{"formula": "CsCl-type InRh", "xc": "r2SCAN", "N(E) within ~0.4 eV of E_F [states/eV per atom]": 0.488}
{"formula": "Mg2RhIn3", "sg": "R-3m", "xc": "BEEF-vdW", "N(E) within ~0.4 eV of E_F [states/eV per atom]": 0.422}
{"formula": "orthorhombic Mo3NbS4Se4", "sg": "Pmm2", "case": "neutral molybdenum-site vacancy (V_Mo) (site 1 of 3), 24 atoms per supercell", "xc": "HSE06+D3(BJ)", "N(E) within ~0.4 eV of E_F [states/eV per atom]": 0.473}
{"formula": "trigonal NbScCN", "sg": "P-3m1", "case": "periodic 4/4 multilayer", "xc": "PBEsol", "N(E) within ~0.4 eV of E_F [states/eV per atom]": 0.296}
{"formula": "orthorhombic Ni4B3", "sg": "Pnma", "case": "under 6 GPa pressure", "xc": "PBEsol", "N(E) within ~0.4 eV of E_F [states/eV per atom]": 0.335}
{"formula": "orthorhombic ZnMg2Cu3Ir6", "sg": "Cmm2", "xc": "r2SCAN", "N(E) within ~0.4 eV of E_F [states/eV per atom]": 0.692, "largest normal-mode wavenumber at the simulation cell's Brillouin-zone center [1/cm]": 333.2, "mixing energy relative to Ir2CuZn and Ir2CuMg in the P4mm structure [meV per atom]": -8.446}
{"formula": "tetragonal MnN", "sg": "I4/mmm", "case": "+1% equibiaxial strain in (001)", "xc": "r2SCAN", "N(E) within ~0.4 eV of E_F [states/eV per atom]": 0.298, "maximum local spin moment [μ_B]": 3.471, "orbital part of the moment on the most strongly magnetic element [μ_B]": -0.005, "elastic strain energy [meV per atom]": 2.455, "mean in-plane stress (negative in compression) [GPa]": 4.196, "experiment": "unstrained MnN (theta-MnN, tetragonally distorted NaCl type, I4/mmm): ordered moment = 3.3 μB (for Mn, 300 K, neutron powder diffraction)"}
{"formula": "SrIrSi", "sg": "P213", "case": "Ge substituting for Si, 1 in 8", "xc": "LDA", "N(E) within ~0.4 eV of E_F [states/eV per atom]": 0.593}
{"formula": "YLuCu2Si2", "sg": "P-6m2", "xc": "GAM", "N(E) within ~0.4 eV of E_F [states/eV per atom]": 0.390}
{"formula": "triclinic Bi2Pd2Sr", "sg": "P-1", "case": "antimony substituting for bismuth (Sb_Bi) (5-fold site), 1/12 substitution", "xc": "PBEsol", "N(E) within ~0.4 eV of E_F [states/eV per atom]": 0.464}
{"formula": "HfNbZr2Ti4As4", "sg": "Amm2", "xc": "r2SCAN", "N(E) within ~0.4 eV of E_F [states/eV per atom]": 0.575}
{"formula": "Ta7Co6", "sg": "R-3m", "case": "+1% uniaxial strain along [0001]", "xc": "PBEsol", "N(E) within ~0.4 eV of E_F [states/eV per atom]": 1.073, "elastic strain energy [meV per atom]": 1.484, "axial stress under uniaxial loading (tensile positive) [GPa]": 3.375}
{"formula": "ZrTiMn4", "sg": "F-43m", "xc": "mBEEF", "remark": "doubtful", "N(E) within ~0.4 eV of E_F [states/eV per atom]": 0.833, "electron spin polarization in an energy window around E_F [%]": 24.60, "maximum local spin moment [μ_B]": 1.354}
{"formula": "tetragonal GaY2Si2", "sg": "P4/mbm", "xc": "r2SCAN+rVV10", "N(E) within ~0.4 eV of E_F [states/eV per atom]": 0.335}
{"formula": "rhombohedral Y8C3NS4", "sg": "R-3m", "case": "neutral sulfur-site vacancy (V_S) (site 2 of 2), 32 atoms per supercell", "xc": "HSE06", "N(E) within ~0.4 eV of E_F [states/eV per atom]": 0.165}
{"formula": "tetragonal W11NbTa4", "sg": "P-4m2", "xc": "HSE06", "N(E) within ~0.4 eV of E_F [states/eV per atom]": 0.402}
{"formula": "rhombohedral Ni4CaO8", "sg": "R-3m", "case": "nitrogen substituting for oxygen (N_O) (site 1 of 2), 1/16 substitution", "xc": "PBEsol", "remark": "doubtful: the moment doesn't fit the electron count, so bands are partly filled on this k-mesh", "N(E) within ~0.4 eV of E_F [states/eV per atom]": 0.441, "electron spin polarization in an energy window around E_F [%]": 42.14, "cell spin magnetic moment [μ_B]": 2.829, "maximum local spin moment [μ_B]": 1.240}
{"formula": "hexagonal In2NiY6", "sg": "P-62m", "case": "lutetium substituting for yttrium (Lu_Y) (14-fold site), 1/18 substitution", "xc": "r2SCAN", "N(E) within ~0.4 eV of E_F [states/eV per atom]": 1.206}
{"formula": "trigonal Ni2SbTe3", "sg": "P-3m1", "case": "gallium substituting for nickel (Ga_Ni) (next to 6 Te), 1/12 substitution", "xc": "r2SCAN", "N(E) within ~0.4 eV of E_F [states/eV per atom]": 0.479}
{"formula": "tetragonal Sn3CGe2", "sg": "P-4m2", "case": "+0.75% [001] uniaxial strain", "xc": "TASK", "N(E) within ~0.4 eV of E_F [states/eV per atom]": 0.091}
{"formula": "tetragonal Ga2RuV5", "sg": "P-4m2", "case": "niobium substituting for vanadium (Nb_V) (site 1 of 2), 1/20 substitution", "xc": "HSE06", "N(E) within ~0.4 eV of E_F [states/eV per atom]": 0.692}
{"formula": "trigonal VNb2HfN4", "sg": "P3m1", "case": "neutral niobium-site vacancy (v_Nb) (site 1 of 2), 32 atoms per supercell", "xc": "LAK", "N(E) within ~0.4 eV of E_F [states/eV per atom]": 0.342}
{"formula": "monoclinic Sc6AsP2Sb3", "sg": "C2/m", "case": "neutral antimony-on-phosphorus antisite defect (Sb_P), 36 atoms per supercell", "xc": "HSE03", "N(E) within ~0.4 eV of E_F [states/eV per atom]": 0.158}
{"formula": "tetragonal Al2Cu2Co2TiHf", "sg": "P-4m2", "case": "neutral aluminum-on-copper antisite defect (Al_Cu), 32 atoms per supercell", "xc": "r2SCAN+SOC", "N(E) within ~0.4 eV of E_F [states/eV per atom]": 0.633}
{"formula": "Nb2NiAl3", "sg": "P63/mmc", "xc": "PBEsol", "N(E) within ~0.4 eV of E_F [states/eV per atom]": 0.487}
{"formula": "trigonal ZnAg6Ca2", "sg": "P-3m1", "case": "copper substituting for silver (Cu_Ag), 1/18 substitution", "xc": "r2SCAN", "N(E) within ~0.4 eV of E_F [states/eV per atom]": 0.345}
{"formula": "rhombohedral Al3Ni4Hf", "sg": "R-3m", "xc": "optB88-vdW", "N(E) within ~0.4 eV of E_F [states/eV per atom]": 0.520}
{"formula": "rhombohedral SnIn2CuAu2", "sg": "R3m", "xc": "HISS", "N(E) within ~0.4 eV of E_F [states/eV per atom]": 0.293}
{"formula": "rhombohedral Au3Y2Ca2", "sg": "R-3m", "case": "neutral yttrium-site vacancy (V_Y), 28 atoms per supercell", "xc": "PBEsol", "N(E) within ~0.4 eV of E_F [states/eV per atom]": 0.738}
{"formula": "rhombohedral Sb4Se3", "sg": "R-3m", "xc": "HSE06+D3(BJ)", "N(E) within ~0.4 eV of E_F [states/eV per atom]": 0.075}
{"formula": "YErNi6Si4", "sg": "P6/mmm", "xc": "PBEsol", "remark": "not the ground state", "N(E) within ~0.4 eV of E_F [states/eV per atom]": 1.058, "electron spin polarization in an energy window around E_F [%]": -41.11, "maximum local spin moment [μ_B]": 2.567, "mixing energy relative to YNi3Si2 and ErNi3Si2 in the P6/mmm structure [meV per atom]": 2.643}
{"formula": "Sn5GeSi3C", "sg": "Cm", "xc": "LAK", "N(E) within ~0.4 eV of E_F [states/eV per atom]": 0.049}